Calculated properties

ScMgPd2Al2 (P-3m1); r²SCAN; DOS(E$_{F}$) 0.47 per eV per atom
Rb2Ba2SbP (Cmm2); r2SCAN+rVV10; heat of formation -0.86 eV atom⁻¹
SrCa$_{2}$Al (P4mm, No. 99); SevenNet-0 (machine-learned potential); bulk modulus B$_{0}$ 20 GPa
(001)-oriented YCo$_{4}$Sn$_{6}$ surface (I$\bar{4}$2m, No. 121), 9.3 Å film; HSE; near-Fermi-level density of states (DOS, window half-width ≈ 0.2 eV) 0.516 states/eV per atom
ScTe (P63/mmc); optB88-vdW; volume per atom 25.5 Å^3/atom; vs experiment: volume = 24.71 Å³/atom (293 K, diffraction)
Os(10$\bar{1}$0)/1L SnS$_{2}$ contact; r2SCAN+rVV10 (remark: the sheet didn't stay whole); rigid work of separation 6.873 J/m2; vertical separation d$_{z}$ at the interface 1.53 angstrom; contact work function 5.204 eV; vacuum level shift on adding the 2D layer 0.639 eV
Pt$_{3}$Sn$_{2}$Bi (Cmcm, No. 63); r²SCAN; 6s orbital population per Bi atom (occupied states) 1.8; occupied Bi 6s band centre relative to E$_{F}$ -11.27 eV; 6p orbital population per Bi atom (occupied states) 3.0; occupied Bi 6p band centre relative to E$_{F}$ -3.89 eV
P63/mmc BaNiO3(10-10) on P-3m1 SrMg2Sb2(0001); r2SCAN+rVV10 with HSE06 band edges; band offset VBM(film) − VBM(substrate) -2.63 eV; band offset CBM(film) − CBM(substrate) -0.724 eV
HfFeRuSn (F-43m); r²SCAN; magnitude of the spin contribution to the iron magnetic moment in the presence of SOC 1.04 Bohr magnetons
delafossite CuTaN2 (R-3m), holes; HSE06 + SOC; (PF/τ)_max (300 K, abs(S) ≥ 100 μV/K) 42 ×10¹⁰ W/(m K² s)
ZnCd4SeSTe3 (Cm, no. 8); HSE; computed band gap E$_{g}$ 1.16 eV
PmPuBr5 (P21/m); r2SCAN+rVV10; Pm local moment (4f moments not included) 0.11 Bohr magnetons; Pu local moment (4f moments not included) 5.26 Bohr magnetons
Ru$_{2}$HfSi (Fm$\bar{3}$m, No. 225), conduction electrons; HSE06 + SOC; thermopower at 600 K for a doping level of 1e+18 cm⁻³ -743 μV K⁻¹; thermopower at 600 K for a doping level of 1e+19 cm⁻³ -558 μV K⁻¹; thermopower at 600 K for a doping level of 1e+20 cm⁻³ -360 μV K⁻¹; thermopower at 600 K for a doping level of 1e+21 cm⁻³ -166 μV K⁻¹
Cs2AgIrCl6 (P-3m1, no. 164); HSE; unit-cell edge length a 7.331 angstrom; c-axis length 6.820 angstrom; crystallographic density D$_{x}$ 4.073 g cm⁻³; mean distance to the closest neighbouring atom 2.652 angstrom
MgHg$_{2}$ZnTe$_{4}$ (P3m1, No. 156); r²SCAN; crystallographic density D$_{x}$ 6.236 g cm⁻³; mean distance to the closest neighbouring atom 2.764 angstrom; unit-cell edge length a 4.536 angstrom; c-axis length 14.96 angstrom; ⟨d$_{NN}$⟩ (Mg site, 4-fold coordination) 2.788 angstrom
BaPt$_{2}$Li$_{4}$ (I4/mmm, No. 139); GGA-PBEsol; lowest Γ-point phonon frequency excluding acoustic modes (imaginary reported as negative) 35.21 cm-1
Pnma Ni3B(010) on R-3m B6O(10-11); r2SCAN+rVV10 (remark: this method failed a lab check: work of separation); ideal work of separation 4.03 J/m2
PdSeS (P2$_{1}$2$_{1}$2$_{1}$, No. 19); r2SCAN+rVV10; 4d orbital population per Pd atom (occupied states) 8.9; Pd 4d-band center vs. VBM (occupied states) -3.45 eV; 4p orbital population per Se atom (occupied states) 4.1; Se 4p-band center vs. VBM (occupied states) -4.51 eV; 3p orbital population per S atom (occupied states) 4.3; S 3p-band center vs. VBM (occupied states) -4.67 eV
TaNbRh2 (P4/mmm); r²SCAN; shear modulus of elasticity 84.0 GPa; E-modulus 226 GPa; Poisson's ratio (μ) 0.35; crystallographic density D$_{x}$ 12.7 g cm⁻³; K 245 GPa; A$_{U}$ 1.5
CrMn$_{2}$Ru (P4/mmm, No. 123); r²SCAN; Mn quadrupolar coupling constant C$_{Q}$ (absolute value) 30.9 MHz; highest zero-field quadrupole resonance frequency of the Mn nuclei 8.58 MHz; ruthenium electric field gradient (V$_{zz}$) -0.46 ×10²¹ V/m²; electric field gradient asymmetry η at the ruthenium nucleus 0.00; Ru quadrupolar coupling constant C$_{Q}$ (absolute value) 5.06 MHz; highest zero-field quadrupole resonance frequency of the Ru nuclei 1.52 MHz
BaLaAu$_{2}$Sn$_{2}$ (P$\bar{3}$m1, No. 164); r²SCAN; product of resistivity and electron mean free path along the least favourable axis 41.6 ×10⁻¹⁶ Ω m²; transport spin polarization P$_{t}$ -28 %
CsRbSnF$_{6}$ (P312, No. 149); r²SCAN (remark: doubtful); direction-averaged hole mass m$_{h}$ (harmonic mean) 4.191 m0
Fm-3m Mg2Si(111) on P4/nmm WO3(001); r2SCAN+rVV10; ideal work of separation 1.45 J/m2; d$_{min}$ (film–substrate) 1.73 angstrom
YNi$_{2}$Si (Pnma, No. 62), dilute point defect B$_\text{Si}$; r²SCAN (remark: with a chemical potential of -1.57 eV for the replaced atom); enthalpy of solution from the pure element 0.03 eV
Sr$_{2}$Mn$_{2}$OSe$_{2}$F$_{2}$ (I4/mmm, No. 139), point defect Bi$_\text{Se}$, 1 in 8; r²SCAN; substitution energy E$_{sub}$ 3.22 eV
B2 CoGa (Pm-3m), (110) surface, slab: large; the study of adsorption in BEEF-vdW (on RPBE's structures); standard deviation of the hydrogen adsorption energy over the BEEF-vdW ensemble 0.09 eV; standard deviation of the sulfur adsorption energy over the BEEF-vdW ensemble 0.19 eV; σ$_{BEEF}$-vdW(ΔE$_{ads}$(H) − ΔE$_{ads}$(S)) 0.15 eV
Ba$_{3}$InRhO$_{6}$ (R$\bar{3}$c, No. 167), at 600 K; r²SCAN; lattice thermal conductivity 3.0 W/m-K; isotopically pure lattice thermal conductivity 3.0 W/m-K; κ$_{lat}$ (grain size 100 nm) 2.4 W/m-K; phonon thermal diffusivity 1.2 mm²/s; constant-volume volumetric heat capacity ρc_v 2.51 MJ/(m³ K); specific-heat-weighted anharmonic phonon linewidth in percent of frequency 4.2
ordered Si$_{0.625}$Ge$_{0.375}$ (Cm, No. 8); LDA (remark: doubtful: it includes the strain energy of another functional's geometry); mixing enthalpy (reference states: Si and Ge, both in space group P63/mmc) 16.02 meV per atom
BaMn$_{2}$P$_{2}$ (I4/mmm, No. 139); r²SCAN; volume per atom 21.3 Å^3/atom; vs experiment: volume = 21.29 Å³/atom (diffraction)
amorphous Fe71B23Ge6; r²SCAN (remark: a learned potential made the glass); mass density ρ$_{m}$ 7.32 g cm⁻³
Sc$_{6}$CSe$_{3}$S$_{2}$ (C2/m, No. 12); r²SCAN; bulk modulus B$_{0}$ 98 GPa
RbLaW$_{2}$O$_{8}$ (C2/m, No. 12), point defect W$_\text{La}$; HSE; (2+/3+) defect level above the top of the valence band 2.78 eV; (2+/3+) defect level below the bottom of the conduction band 2.42 eV; (+/2+) defect level above the top of the valence band 3.27 eV; (+/2+) defect level below the bottom of the conduction band 1.92 eV; (0/+) defect level above the top of the valence band 3.94 eV; (0/+) defect level below the bottom of the conduction band 1.26 eV